DFT results

r2SCAN gives scandium monotelluride (P63/mmc) a volume of 25.4 Å³ per atom. Experimentally, it has a volume of 24.71 Å³/atom (293 K, diffraction).
r2SCAN gives Y5Co2Ag (I4/mcm) a states at the Fermi level of 0.75 per eV per atom.
r2SCAN gives Ti8Mo2Rh (C2/m) a net magnetic moment of 0.00 μB per atom.
r2SCAN shifted to the HSE06 gap gives NiFeSe4 (P21/c) a refractive index at long wavelengths of 3.73, an electronic permittivity of 13.9, a refractive index at 589 nm of 4.90, a birefringence at long wavelengths of 0.032, a birefringence at 589 nm of 0.237 and an onset of direct absorption at 1 per μm of 1.83 eV.
PBEsol predicts that V4WRu (P4/mmm) has a calculated band gap of 0.00 eV.
r2SCAN+rVV10 predicts that Li2SeCl6 (R-3) has a calculated least direct gap of 3.28 eV.
r2SCAN with HSE06 band edges predicts that N on O's site in delafossite AgScO2 (R-3m) has a zero phonon line (electron capture at charge 0) of 2.36 eV, a relaxation energy (electron capture at charge 0) of 0.72 eV, a mean phonon energy (electron capture at charge 0) of 54 meV, a lower bound on the Huang Rhys factor (electron capture at charge 0) of 13.4, a classical barrier to nonradiative capture (electron capture at charge 0) of 0.93 eV and an emission peak if radiative (electron capture at charge 0) of 1.64 eV.
r2SCAN predicts that CoNi7 (Fm-3m) has a density of states within about 0.2 eV of the Fermi level of 1.020 states/eV per atom, a spin polarisation near the Fermi level of -76.68 %, a shear modulus (Hill average) of 107.3 GPa, a Young's modulus (Hill average) of 275.6 GPa, an elastic constant C11 of 301.9 GPa and an elastic constant C12 of 168.8 GPa.
r2SCAN gives a (100)-oriented FeB-type NdPt surface (terminated by Pt over Nd) a tensile surface stress averaged over directions of 0.6 N/m.
r2SCAN shifted to the HSE06 gap gives Na2MgRhF8 (Cmmm) a calculated onset above band gap of 0.46 eV, an onset of direct absorption at 10 per μm of 5.07 eV, a direct absorption at 589 nm of 0.00 per μm and an efficiency of an ideal solar cell 0.5 μm thick by direct absorption of 3.3 %.
r2SCAN+U gives K2Mn2(P2O7)F2 (Pbcn) a mean Bader basin volume (K) of 20.1 Å³, a mean Bader basin volume (Mn) of 10.0 Å³, a mean Bader basin volume (P) of 2.9 Å³, a mean Bader basin volume (O) of 16.2 Å³ and a mean Bader basin volume (F) of 14.0 Å³.
rigid-ion Morse (force field) predicts that delafossite cuprous aluminate (R-3m) has a volume of 9.8 Å³ per atom. As measured, CuAlO2 (R-3m) has a volume of 10.04 Å³/atom (diffraction).
r2SCAN+rVV10 predicts that indium(III) antimonide-IV (Cmcm) has a states at Fermi level with spin-orbit coupling of 0.33 per eV per atom.
r2SCAN predicts that Ca4InO5 (I4/m) has a colour CIELAB (L*) of 38, a colour CIELAB (a*) of 3, a colour CIELAB (b*) of -6 and a colour CIELAB (C*) of 7.
r2SCAN predicts that PbS (P21/m) has a lowest optical phonon at the zone centre (negative if imaginary) of 28.59 cm⁻¹, a mean electronic relative permittivity of 8.219 and a long-wavelength refractive index (mean over directions) of 2.867. When PbS (Fm-3m) is measured, the refractive index is 4.19 (at 6000 nm). When PbS (NaCl type, Fm-3m) is measured, the electronic permittivity is 18.4 (77 K).
r2SCAN gives melilite-type Ho2Be2SiO7 (at 600 K) a frequency below which heat is carried (50%) of 56 cm-1 and a frequency below which heat is carried (90%) of 334 cm-1.